Computed values

| Compound | Space group | Case | Method | Result | observed |
|---|---|---|---|---|---|
| CsSnS3 (cesium tin sulfide) | P-1, #2 | - | r2SCAN+rVV10 | CV at 50 K 47.0 J/(mol K); CV at 100 K 78.0 J/(mol K); CV at 200 K 105.5 J/(mol K); CV at 298 K 115.0 J/(mol K); CV at 600 K 122.0 J/(mol K); CV at 1000 K 123.5 J/(mol K) | - |
| Ca6In5N (calcium indium nitride) | R-3c, #167 | - | r²SCAN | energy above the convex hull 57 meV atom⁻¹; cohesive energy 3.09 eV per atom; D(EF) 0.46 per eV per atom; bare linear specific-heat coefficient γb 13.0 mJ/(mol K²); calculated density 4.15 g/cc | - |
| Sr3Pd4Al4 | Immm | - | r²SCAN | energy above the convex hull 52 meV atom⁻¹; cohesive energy 3.96 eV per atom; D(EF) 0.37 per eV per atom; bare linear specific-heat coefficient γb 9.7 mJ/(mol K²); calculated density 5.72 g/cc | - |
| molybdenum phosphide (MoP) | P-6m2, #187 | ε_[1-100] = +1.6%, uniaxial | PBEsol+DMFT | linear specific heat coefficient γ 2.094 mJ/(mol K²) | MoP (P-6m2): Sommerfeld coefficient = 2.38 mJ/(mol K²) (from the heat capacity, on a single crystal) |